* SrLiBi [P-6m2]: rSCAN calculated smallest direct gap 0.878 eV
* Hg1 O2 Zn1 [C2/c, monoclinic], under biaxial strain of -4.5% in the (001) plane: LAK calculated smallest direct gap 1.314 eV
* tetradymite-type Bi$_{2}$Te$_{2}$Se, -1.5% axial strain in the [1$\bar{1}$00] direction: HSE06+D3(BJ) calculated smallest direct gap 0.408 eV, strain energy per atom 1.358 meV atom⁻¹, σ (uniaxial, tension positive) -0.939 GPa; vs expt.: Bi2Te2Se (R-3m): band gap 0.3 eV (n-type)
* F6 Na1 Ta1 [P4$_{2}$/mcm, tetragonal]: hybrid DFT (HSE06) calculated smallest direct gap 8.489 eV, hole conductivity effective mass (directional harmonic mean) 4.885 m0, elastic tensor component C$_{11}$ 47.25 GPa, elastic tensor component C$_{12}$ 15.14 GPa, elastic tensor component C$_{13}$ 13.66 GPa, elastic tensor component C$_{33}$ 38.53 GPa
* In1 Sb1 Sn2(110) surface [I$\bar{4}$2d, tetragonal], film 4.6 angstroms in thickness: mBEEF (remark: doubtful: the gap is so narrow that the bands may be crossed or inverted) calculated smallest direct gap 0.109 eV
* chalcopyrite BeSiAs$_{2}$: r²SCAN50 calculated smallest direct gap 3.702 eV
* Bi1 Br6 Cs1 Li2 [R$\bar{3}$, rhombohedral]: hybrid DFT (HSE06) calculated smallest direct gap 4.307 eV
* As1 Ca2 P1 S6 [R3, rhombohedral], under biaxial strain of -1% in the (0001) plane: rev-vdW-DF2 calculated smallest direct gap 2.501 eV
* S3 Sn4 Te1 [Amm2, orthorhombic], (100)-plane biaxial strain: +1.6%, cell clamped out of plane: hybrid DFT (HSE06) calculated smallest direct gap 0.236 eV
* Pb5SeTe4 [R3m]: DFT (PBEsol) calculated smallest direct gap 0.786 eV
* Ag2 Bi1 P1 Sr2(11$\bar{2}$0) surface [P3m1, trigonal], film 6.9 angstroms in thickness: HISS calculated smallest direct gap 1.713 eV
* Cd2 Hg1 Mg2 Te5 [Imm2, orthorhombic], under biaxial strain of +1.6% in the (100) plane: OFR2 calculated smallest direct gap 1.019 eV
* Cd3 Mg1 S1 Se3 [P3m1, trigonal]: hybrid DFT (HSE06) calculated smallest direct gap 1.972 eV
* fluorite-type SrCl2 [Fm-3m], -2.4% uniaxial strain along [110]: GW (G0W0@r²SCAN) calculated smallest direct gap 8.222 eV; vs expt.: unstrained SrCl2 (Fm-3m): band gap 7.5 eV (Cl K and L2)
* Ge1 O6 Si1 Sr2 [Fm$\bar{3}$m, cubic]: hybrid DFT (HSE06) calculated smallest direct gap 3.141 eV
* As1 F6 Ir1 [R$\bar{3}$, rhombohedral]: LC-ωPBE calculated smallest direct gap 9.437 eV